Calculated properties

1. tetragonal Na$_3$H$_2$At (No. 139), biaxially strained by +1% in the (001) plane: r2SCAN lattice constant a 4.629 Å, lattice constant c 12.02 Å, density 3.623 g/cm³, mean distance to the nearest neighbour 2.504 Å, shortest distance from At to its first shell of neighbours 3.273 Å, longest distance from At to its first shell of neighbours 3.273 Å
2. amorphous Si65Na30B5 oxide: r²SCAN+rVV10 (remark: a learned potential made the glass) harmonic heat capacity (500 K) 1.01 J/(g K), harmonic heat capacity (600 K) 1.07 J/(g K)
3. tetragonal BeCN$_2$ (No. 119), silicon replacing nitrogen: r²SCAN with HSE06 band edges unpaired electrons (charge +3) 0.00, unpaired electrons (charge +2) 1, unpaired electrons (charge +1) 0.00, unpaired electrons (charge -1) 0.00
4. CaSi(BO3)2 (R-3), interstitial O, in the growth that favours it most: r²SCAN with HSE06 band edges formation energy with Fermi level at valence band top (charge +2) 1.82 eV, formation energy with Fermi level at valence band top (charge +1) 2.42 eV, formation energy with Fermi level at valence band top (charge 0) 3.25 eV, formation energy with Fermi level at valence band top (charge -1) 6.70 eV, formation energy with Fermi level at valence band top (charge -2) 10.67 eV
5. R-3m Th3N4(0001) on P41212 TeO2(110): r²SCAN+rVV10 work of separation 1.31 J/m², shortest distance across 1.95 Å, interface dipole 0.15 eV
6. tetragonal CaCe$_2$S$_2$F$_4$ (No. 139): r2SCAN magnetisation 0.15 T
7. Sr2ScGaO5 (Cmc21): r²SCAN shifted to the HSE06 gap refractive index at 589 nm (along a) 1.93, refractive index at 589 nm (along b) 1.91, refractive index at 589 nm (along c) 1.88
8. monoclinic Na$_3$Yb$_2$CrO$_6$ (No. 12): r²SCAN+U net moment 0.0 μB/atom
9. orthorhombic BaB$_4$O$_7$ (No. 62): an estimate of Ce³⁺'s light (r²SCAN+U ΔSCF and a learned potential's force constants, scaled to measurement) estimated energy of Ce³⁺'s 5d-4f emission 3.97 eV
10. TiPt2, (010) film, about 8 Å thick: WC density of states within about 0.2 eV of the Fermi level 1.096 states/eV per atom
11. orthorhombic Ta$_4$Mo$_3$Pt (No. 47): r2SCAN mean Bader charge (Ta) 0.83 e, mean Bader charge (Mo) -0.54 e, mean Bader charge (Pt) -1.71 e
12. Zr$_3$Si$_2$/Si(100) stack, with As segregated at the interface: r²SCAN with HSE06 band edges (remark: this method failed its lab check) electron barrier 0.21 eV, hole barrier 0.91 eV
13. Ca3TeO6 (P21/c): r2SCAN energy above hull 0.0 meV/atom, cohesive energy 5.17 eV/atom, density 4.40 g/cm³, formation energy with spin-orbit coupling -2.611 eV/atom
14. Rb3La2ScTe6 (C2/m): r²SCAN+rVV10 quadrupole coupling size (Sc) 1.21 MHz, highest NQR line (Sc) 0.250 MHz
15. Hg3BeS4 (I-42m), (114) surface: r²SCAN+rVV10 surface energy 0.5 J/m2
16. tetragonal AgGaS$_2$, biaxially strained by +0.8% in the (100) plane: PBEsol mean electron mass 0.13 m_e
17. tetragonal Ti$_2$PdSn (No. 139): r2SCAN mean Bader charge (Ti) 1.08 e, mean Bader charge (Pd) -1.46 e, mean Bader charge (Sn) -0.70 e
18. cubic NaPrTe$_2$ (No. 227): r²SCAN+rVV10 mean Bader basin volume (Na) 10.2 Å³, mean Bader basin volume (Pr) 22.1 Å³, mean Bader basin volume (Te) 50.4 Å³
19. monoclinic Ba$_7$ZnGa$_{32}$O$_{56}$ (No. 5), treated as non-magnetic: r2SCAN volume 15 Å³/atom
20. fluoroperovskite CsCaF$_3$: r2SCAN nearest neighbours (Ca–F) 2.26 Å, nearest neighbours (Cs–F) 3.19 Å
21. PbZrO3/PbHfO3 on Ca0.5Pb0.5HfO3(001): a dielectric-dependent hybrid+SOC hole barrier from the first layer into the second 0.000539 eV, calculated first layer's gap 3.40 eV, calculated second layer's gap 3.47 eV
22. orthorhombic ZrNiBaS₃ (Cmcm), (0 0 1)-oriented surface, S termination above Zr: r2SCAN work function 4.7 eV
23. trigonal Sr$_3$MgFe$_2$O$_9$ (No. 164), biaxially strained by -4.5% in the (0001) plane: MACE-MPA-0 (machine-learned potential) volume 11 Å³/atom
24. LiH3O2 (C2/m), +1.5% biaxial strain in the (001) plane: r²SCAN-L (remark: doubtful) hole mass (harmonic mean over directions) 3.626 m_e